First-principles data

According to DFT (PBEsol), Rh4PtAl5 (space group No. 123) has a DOS near EF (about ±0.2 eV) of 0.289 states/eV per atom, a Hill-averaged shear modulus GH of 86.73 GPa, a Young's modulus E in the Hill approximation of 228.7 GPa, a stiffness matrix element C11 of 312.3 GPa, a stiffness matrix element C12 of 146.2 GPa and a stiffness matrix element C13 of 177.8 GPa. At the r2SCAN meta-GGA level, BaSrZn2Sn2 (space group No. 164) (ε_biax = -1.6% in the (0001) plane) shows a DOS near EF (about ±0.2 eV) of 0.235 states/eV per atom, an elastic strain energy of 5.442 meV per atom and a mean in-plane stress (negative in compression) of -1.709 GPa. According to r2SCAN meta-GGA, NbSi2O6 (space group No. 162) ([0001] axis strained uniaxially by -0.75%) has a DOS near EF (about ±0.2 eV) of 0.619 states/eV per atom, an elastic strain energy of 0.545 meV per atom and a σ (uniaxial, tension positive) of -2.482 GPa. At the HSE06 hybrid DFT level, the (100) YMnSiN surface (space group No. 129) (t_film = 5.4 Å) shows a DOS near EF (about ±0.2 eV) of 0.282 states/eV per atom, a spin polarization ratio near the Fermi energy of 43.70 % and a largest single-site spin moment (m_max) of 3.640 μ_B. According to optPBE-vdW, ScNbP2 (space group No. 160) has a DOS near EF (about ±0.2 eV) of 0.090 states/eV per atom. At the HSE06 hybrid DFT level, Nb8Cr (space group No. 139) shows a DOS near EF (about ±0.2 eV) of 1.078 states/eV per atom. At the mBEEF level, 2H-tantalum disulfide (ε_biax = +1% in the (0001) plane) shows a DOS near EF (about ±0.2 eV) of 0.809 states/eV per atom. According to HISS, Ca2Co2BSi (space group No. 71) has a DOS near EF (about ±0.2 eV) of 0.306 states/eV per atom. At the DFT (PBEsol) level, SrCaIr4Ge4 (space group No. 65) shows a DOS near EF (about ±0.2 eV) of 0.275 states/eV per atom. At the HSE06 hybrid DFT level, Sc3Ir2Ni (space group No. 65) shows a DOS near EF (about ±0.2 eV) of 0.365 states/eV per atom. At the vdW-DF-C09 level, SrPb2Bi (space group P4/mmm) (+1.6% biaxial strain in the (110) plane) (remark: doubtful) shows a DOS near EF (about ±0.2 eV) of 0.565 states/eV per atom. At the r2SCAN meta-GGA level, Pb3Se4 (space group C2/m) (on the lattice of Sn3Se4) shows a DOS near EF (about ±0.2 eV) of 0.439 states/eV per atom. At the HSE06 hybrid DFT level, TaAlCo4 (space group No. 216) shows a DOS near EF (about ±0.2 eV) of 0.575 states/eV per atom. According to DFT (PBEsol), Zr2InB2 (space group No. 65) has a DOS near EF (about ±0.2 eV) of 0.323 states/eV per atom, a Hill-averaged shear modulus GH of 82.10 GPa, a Young's modulus E in the Hill approximation of 200.6 GPa, a Drude plasma energy ħω_p averaged over directions of 4.144 eV, a ⟨ρλ⟩ (orientational average) of 16.36 10⁻¹⁶ Ω m² and a Hill-averaged Poisson ratio of 0.222. According to DFT (PBEsol), BaMnGa2Ge (space group No. 123) (ε_biax = -1.2% in the (100) plane) has a DOS near EF (about ±0.2 eV) of 0.388 states/eV per atom, an elastic strain energy of 4.322 meV per atom and a mean in-plane stress (negative in compression) of -2.956 GPa. At the OFR2 level, CaCuO2 (space group No. 11) shows a DOS near EF (about ±0.2 eV) of 0.239 states/eV per atom. According to HSE06 hybrid DFT, V2SSeTe2 (space group No. 160) has a DOS near EF (about ±0.2 eV) of 0.194 states/eV per atom, a spin polarization ratio near the Fermi energy of 19.28 % and a largest single-site spin moment (m_max) of 1.531 μ_B. According to DFT-LDA, Si4C3Ge (space group P-43m) (+1.5% biaxial strain in the (001) plane) (remark: doubtful: the k-mesh, or the interpolation on it, may be too coarse) has a DOS near EF (about ±0.2 eV) of 0.137 states/eV per atom. According to HSE06 hybrid DFT, L12 trinickel silicide has a DOS near EF (about ±0.2 eV) of 0.335 states/eV per atom and a mean carrier speed at the Fermi energy of 1.848 10⁵ m/s. At the HSE06 hybrid DFT level, the (010) surface of Y2Rh2In (space group Immm) (11.6 Å film) shows a DOS near EF (about ±0.2 eV) of 0.490 states/eV per atom. According to r2SCAN meta-GGA, Zr2PtPdGe2 (space group No. 187) has a DOS near EF (about ±0.2 eV) of 0.650 states/eV per atom, a Drude plasma energy ħω_p averaged over directions of 4.742 eV, an ab-plane unscreened plasma frequency of 3.160 eV, a Drude ħω_p (c-axis component) of 6.891 eV, a ⟨ρλ⟩ (orientational average) of 11.01 10⁻¹⁶ Ω m² and a ρ0λ within the basal plane of 32.00 10⁻¹⁶ Ω m². According to HSE06 hybrid DFT, SrYAu2Zn2 (space group No. 164) has a DOS near EF (about ±0.2 eV) of 0.540 states/eV per atom. At the rSCAN level, MgScZn2 (space group No. 225) shows a DOS near EF (about ±0.2 eV) of 0.336 states/eV per atom and a mean carrier speed at the Fermi energy of 7.589 10⁵ m/s. According to HISS, the (010) surface of Ba2PtAuAl4 (space group Amm2) (10.7 Å film) has a DOS near EF (about ±0.2 eV) of 0.440 states/eV per atom. According to AM05, the (001) Sc2InN surface (space group No. 63) (t_film = 6.7 Å) has a DOS near EF (about ±0.2 eV) of 0.615 states/eV per atom. At the SOGGA level, Nb3Mo (space group Fm-3m) shows a DOS near EF (about ±0.2 eV) of 1.043 states/eV per atom, a mean carrier speed at the Fermi energy of 5.953 10⁵ m/s, a Drude plasma energy ħω_p averaged over directions of 8.805 eV and a ⟨ρλ⟩ (orientational average) of 4.818 10⁻¹⁶ Ω m². According to r2SCAN meta-GGA, MoCu (space group Pmma) (on the lattice of MoIr) has a DOS near EF (about ±0.2 eV) of 0.711 states/eV per atom and a mean carrier speed at the Fermi energy of 3.971 10⁵ m/s. According to r2SCAN+rVV10, CoMo3 (space group No. 71) has a DOS near EF (about ±0.2 eV) of 0.745 states/eV per atom, a mean carrier speed at the Fermi energy of 4.578 10⁵ m/s, a spin polarization ratio near the Fermi energy of 6.83 % and a largest single-site spin moment (m_max) of 1.840 μ_B. At the SOGGA11 level, Zr2AuGa3 (space group No. 166) shows a DOS near EF (about ±0.2 eV) of 0.556 states/eV per atom. At the TPSS level, Al3BN3P (space group Cm) shows a DOS near EF (about ±0.2 eV) of 0.026 states/eV per atom. At the r2SCAN meta-GGA level, SrRhNiBiSb (space group P4/nmm) (+2.25% shear strain between [100] and [001]) shows a DOS near EF (about ±0.2 eV) of 0.657 states/eV per atom and a shearing stress (τ) of 0.677 GPa. According to r2SCAN+rVV10, fluorite-type nickel disilicide ([110] axis strained uniaxially by +1%) has a DOS near EF (about ±0.2 eV) of 0.273 states/eV per atom, a mean carrier speed at the Fermi energy of 6.567 10⁵ m/s, a Drude plasma energy ħω_p averaged over directions of 5.250 eV, a ⟨ρλ⟩ (orientational average) of 14.27 10⁻¹⁶ Ω m², an elastic strain energy of 0.333 meV per atom and a σ (uniaxial, tension positive) of 1.311 GPa. Experimentally, unstrained NiSi2 (Fm-3m) has a plasma energy of 4.6 eV.